We ran PET-OMAD-S (machine-learned potential) on Li₂CaGeO₄ (space group No. 121) and found that its cell volume per atom is 11 Å3/atom. When it is measured, the volume is 10.89 Å³/atom (diffraction).
We ran DFT (r2SCAN) on ScTlSe₂ (space group No. 166) and found that its cell length a is 3.962 Å, its c is 23.13 Å, its density is 6.451 g cm⁻³ and its mean nearest-neighbour distance is 2.872 Å. In experiments on ScTlSe2 (R-3m), a = 3.937, c = 23.194 Å (powder).
We ran DFT (r2SCAN) on CaNiBN (space group No. 129) and found that its ΔH_f is -1.0 eV atom⁻¹.
When GaRhO₃ (space group No. 148) is calculated with DFT (r2SCAN), the ΔH_f is -1.4 eV atom⁻¹.